Computed values

DFT (r2SCAN) gives Ca₂AuAs (space group Fm3̄m) a density of states effective mass for electrons of 1.6 m0, a CB effective density of states at 300 K of 4.8e+19 cm⁻³, an energy of the next conduction band above the lowest one of 0.15 eV, a hole mass of 0.12 m0, a hole DOS effective mass of 0.44 m0 and an effective density of states in the valence band at 300 K of 7.3e+18 cm⁻³. r2SCAN+rVV10 predicts that AlO(OH) (space group Cmc2₁) has an average volume per atom of 7.9 Å³/atom. Experiment gives it a volume of 8.16 Å³/atom (diffraction). DFT (r2SCAN) gives La₂Pd₄In₅ (space group Fmmm) a g(E_F) of 0.38 per eV per atom. PET-OMat-S (machine-learned potential) gives BeOsSi (space group I4mm) a G_Hill of 171.7 GPa, a Hill-averaged Young's modulus of 416.3 GPa, an elastic constant C11 of 442.1 GPa, an elastic constant C12 of 127.0 GPa, an elastic constant C13 of 131.2 GPa and an elastic constant C33 of 511.9 GPa. r2SCAN+rVV10 predicts that AlB2-type yttrium disilicide (101̄0)/titanium trisulfide (001) has a shortest interatomic distance across the interface of 3.07 angstrom and an interface dipole potential step ΔV of -0.33 eV. DFT (r2SCAN) predicts that Mn2FeOs5 (space group Amm2) has a calculated density of 17.33 g/cm³, an energy relative to the most stable decomposition products of 72 meV atom⁻¹, a cohesive energy of 6.40 eV atom⁻¹ and a DOS at E_F of 0.64 per eV per atom. r2SCAN with HSE06 band edges gives a Tb atom occupying a Cu lattice site in CuGa3As2Se2 (space group P-4m2, #115) (optimal growth conditions for forming the defect) (remark: further charges may be stable) a defect formation energy of the +2 charge state for E_F at the valence band edge of 1.25 eV, a defect formation energy of the +1 charge state for E_F at the valence band edge of 2.19 eV and a defect formation energy of the 0 charge state for E_F at the valence band edge of 3.15 eV. DFT (r2SCAN) gives Ca₂RuIr₃Si₄ (space group P4̄m2) a size of the Ru NMR quadrupolar coupling C_Q of 113 MHz and a position of the highest-frequency peak in the ruthenium NQR spectrum of 33.8 MHz. DFT (r2SCAN) predicts that WFeRhPt (space group I4̄m2) has a ħω_p of 4.86 eV, a Fermi-surface rms average of v_F of 5.64 ×10⁵ m/s, a ρ_0 × λ of 12.4 ×10⁻¹⁶ Ω m², a lowest free-carrier plasma energy of 4.79 eV, a Drude plasma energy (maximum over directions) of 4.90 eV and a resistivity–mean free path product along the best axis of 12.3 ×10⁻¹⁶ Ω m². r2SCAN+U shifted to the HSE06 gap gives NiFeNbO₄F₂ (space group Pm) a direct absorption onset at α = 1 μm⁻¹ of 3.49 eV, a computed onset energy in excess of the band gap E_g of 0.21 eV, a direct absorption onset at α = 10 μm⁻¹ of 3.97 eV, a direct absorption coefficient at 589 nm of 0.00 per μm and a maximum theoretical PV efficiency for a 0.5-micrometer-thick absorber (direct absorption only) of 1.5 %. r2SCAN+rVV10 predicts that amorphous Al80Si14Zr6 oxide (remark: a learned potential made the glass) has a mass density (ρ) of 3.251 g/cm³, an E of 143 GPa, an average number of nearest neighbors per cation of 4.64, a mean bond length of 1.818 angstrom and a formation energy of -3.20 eV atom⁻¹. hybrid DFT (HSE06) gives a nearest-neighbor Al_Y–F_O pair in cubic Y₂O₃ (space group Ia3̄) a net spin magnetic moment m_s at defect charge +2 of 1 Bohr magnetons, a net spin magnetic moment m_s at defect charge +1 of 0 Bohr magnetons, a net spin magnetic moment m_s at defect charge 0 of 1 Bohr magnetons and a net spin magnetic moment m_s at defect charge -1 of 0 Bohr magnetons. r2SCAN with spin–orbit coupling gives Mn₃Pd₂Au₆ (space group C2/m) a magnetocrystalline anisotropy energy per unit volume of 0.090 MJ/m³, a magnetic anisotropy energy (MAE) of 0.035 meV per magnetic atom and a magnetization due to electron spin of 0.82 T. DFT (r2SCAN) gives RbMgPO₄ (space group Pna2₁) a calculated density of 3.06 g/cm³. HSE06 with r2SCAN's spin-orbit shift predicts that the PtSSe/MoₓW₁₋ₓS₂ (x = 0.5) vdW heterojunction has a computed band gap E_g of the bottom layer of 2.051 eV and a computed band gap E_g of the top layer of 2.111 eV. DFT (r2SCAN) predicts that CaPtGe (space group P2₁/c) has a V_zz(Ca) of -1.28 ×10²¹ V/m², an asymmetry parameter of the electric field gradient at Ca of 0.35, a size of the Ca NMR quadrupolar coupling C_Q of 1.26 MHz, a position of the highest-frequency peak in the calcium NQR spectrum of 0.267 MHz, a V_zz(Ge) of -7.68 ×10²¹ V/m² and an asymmetry parameter of the electric field gradient at Ge of 0.90. DFT (r2SCAN) gives Mn₄Co₃Po (space group P4mm) a ΔH_f of -0.09 eV atom⁻¹. DFT (r2SCAN) predicts that HfIrPt (space group Cmcm) has a ħω_p of 4.78 eV, a Fermi-surface rms average of v_F of 5.95 ×10⁵ m/s, a ρ_0 × λ of 13.3 ×10⁻¹⁶ Ω m², a lowest free-carrier plasma energy of 4.54 eV, a Drude plasma energy (maximum over directions) of 5.17 eV and a resistivity–mean free path product along the best axis of 12.0 ×10⁻¹⁶ Ω m². DFT (r2SCAN) gives ThPtSi (space group I41md) a calculated density of 11.80 g/cm³, an energy relative to the most stable decomposition products of -59 meV atom⁻¹, a cohesive energy of 6.69 eV atom⁻¹ and a DOS at E_F of 0.71 per eV per atom. DFT (r2SCAN) predicts that Fe₃Pd₁₂Ga (space group P4/mmm) has a magnetic polarization J of 0.68 T and a spin polarization of the density of states at the Fermi level of -47 %. hybrid DFT (HSE06) predicts that TiSb (space group P2₁3) has an average volume per atom of 19.2 Å³/atom. In the lab, TiSb (P63/mmc) shows a volume of 22.91 Å³/atom (diffraction). DFT (r2SCAN) gives Mg₃Mo₂O₈(SeO₃) (space group P1̄) an average volume per atom of 12.1 Å³/atom. hybrid DFT (HSE06) gives the (001) surface of CaSi(PO4)2 (space group C2/m) (ending in half a plane of Ca over O, from the bulk band edges) a VBM depth below vacuum of 5.88 eV. r2SCAN+rVV10 predicts that MgTe (space group P4₂/mnm) has a conduction-band effective mass parallel to the ab plane of 0.22 m0 and an electron mass parallel to the c-axis of 0.20 m0. DFT (r2SCAN) gives Ba₂Sm₂Fe₄O₁₁ (space group P4/mmm) an average volume per atom of 12.6 Å³/atom. Measurements on Ba2Sm2Fe4O11 (Pmna) find a volume of 12.64 Å³/atom (diffraction). DFT (r2SCAN) gives the tantalum carbide/SiGe(110) contact an interfacial energy of 1.09 J m-2. r2SCAN with spin–orbit coupling predicts that NiRh₅Al₄ (space group P4/mmm) has an orbital moment per Ni atom (M ∥ c) of 0.098 Bohr magnetons and a μ_orb of Ni (spins ∥ a) of 0.084 Bohr magnetons. MACE-MPA-0 (machine-learned potential) gives ordered IrIn₀.₅Al₀.₅ (space group P4/mmm) an elastic constant C44 of 83.47 GPa, a ν (Hill average) of 0.333, an isotropic aggregate V_P of 4.830 km/s, an aggregate shear-wave velocity V_S of 2.416 km/s and a θ_D from the mean sound velocity of 324.5 K. DFT (r2SCAN) predicts that HfCo2B2 (space group I4/mmm) has a size of the Co NMR quadrupolar coupling C_Q of 10.8 MHz, a position of the highest-frequency peak in the cobalt NQR spectrum of 2.32 MHz, a V_zz(B) of 0.26 ×10²¹ V/m², an asymmetry parameter of the electric field gradient at B of 0.00, a size of the B NMR quadrupolar coupling C_Q of 0.255 MHz and a position of the highest-frequency peak in the boron NQR spectrum of 0.127 MHz. r2SCAN with HSE06 band edges gives the HfW₂/zinc oxide (0001̄) contact (remark: this method failed its lab check) a Schottky barrier to the conduction band of -0.03 eV and a Schottky barrier to the valence band of 2.53 eV. r2SCAN+rVV10 shifted to the HSE06 gap predicts that ordered GdOI₀.₅Br₀.₅ (space group P4mm) has a long-wavelength refractive index of 2.07, an ε_∞ of 4.27, an optical constant n at 589 nm of 2.12, a static electronic birefringence of 0.094, a birefringence (λ = 589 nm) of 0.102 and an Abbe value of 32. r2SCAN with spin–orbit coupling gives n-type conduction in SrLaAgSeS₂ (space group Cmcm) a maximum power factor divided by relaxation time at 300 K of 5.5 ×10¹⁰ W/(m K² s), a maximum power factor divided by relaxation time at 600 K of 14 ×10¹⁰ W/(m K² s) and a maximum power factor divided by relaxation time at 900 K of 23 ×10¹⁰ W/(m K² s).